Calculated properties

Task: estimate the HSE06 with spin–orbit coupling result for Sr3GaN3 (P6_3/m).
Answer: undoped Seebeck coefficient (900 K) -614 μV/K

Task: estimate the r²SCAN result for RbAl(SeO4)2 (P-3).
Answer: mean electron effective mass 0.65 m_e

Task: estimate the r2SCAN with HSE06 band edges result for Bi on Cs's site in Cs5BiMo4O16 (C2/c) (site 4e at 0 0.06 0.25) (remark: further charges may be stable).
Answer: transition level above valence band (+2/+1) 3.37 eV, transition level below conduction band (+2/+1) 1.50 eV, transition level above valence band (+1/0) 3.72 eV and transition level below conduction band (+1/0) 1.15 eV

Task: estimate the r²SCAN result for V10Mn (C2/m).
Answer: formation energy -0.03 eV/atom

Q: What does r2SCAN+rVV10 give for CaMgAsCl (R-3m)?
A: The mean electron effective mass is 0.43 m_e.

Q: What does r²SCAN give for an atomically thin sheet of ordered W0.5Mo0.5S1.5Te0.5 (isotropic in-plane strain of +3.2%)?
A: The mean electron effective mass is 0.35 m_e.

Q: What does r2SCAN with spin–orbit coupling give for Ta2FePd9 (P4/mmm)?
A: The orbital moments (spins along b, Ta) is -0.013 μB, the orbital moments (spins along b, Fe) is 0.064 μB and the orbital moments (spins along c, Ta) is -0.003 μB.

Task: estimate the r2SCAN+rVV10 result for TcI2F2 (Immm).
Answer: energy above hull 55 meV/atom, cohesive energy 3.51 eV/atom, density 5.59 g/cm³ and formation energy with spin-orbit coupling -1.245 eV/atom

Q: What does r2SCAN+U shifted to the HSE06 gap give for CsSrCrO4 (P2_1/m)?
A: The theoretical onset above band gap is 0.27 eV, the onset of direct absorption at 10 per μm is 5.10 eV, the direct absorption at 589 nm is 0.00 per μm and the efficiency of an ideal solar cell 0.5 μm thick by direct absorption is 5.7 %.

Task: estimate the r2SCAN+rVV10 with HSE06 band edges result for Li on Zn's site in CdZnTe2 (P-4m2) (in the growth that favours it most).
Answer: formation energy with Fermi level in mid gap -0.04 eV

Task: estimate the G0W0 from PBE result for Pb4Ga4GeS12 (P-42_1c) (r2SCAN-optimized structure).
Answer: theoretical band gap 3.25 eV
In experiments on it, the band gap is 2.35 eV (optical spectrum).

Task: estimate the HSE result for KTlGeSe3 (C2/m).
Answer: theoretical band gap 1.89 eV

Q: What does HSE give for Cs2NaSbBr6 (Fm-3m)?
A: The theoretical smallest direct gap is 3.421 eV and the hole mass (harmonic mean over directions) is 1.666 m_e.

Task: estimate the r²SCAN result for ScPd2Si2 (Cmc2_1).
Answer: field gradient Vzz (Sc) 0.79 ×10²¹ V/m², field gradient's asymmetry (Sc) 0.17, quadrupole coupling size (Sc) 4.21 MHz and highest NQR line (Sc) 0.899 MHz

Q: What does rSCAN give for MgCd5S5Se (P3m1)?
A: The hole mass (harmonic mean over directions) is 0.457 m_e.

Task: estimate the HSE result for russellite bismuth tungstate (r2SCAN-optimized structure).
Answer: theoretical band gap 3.37 eV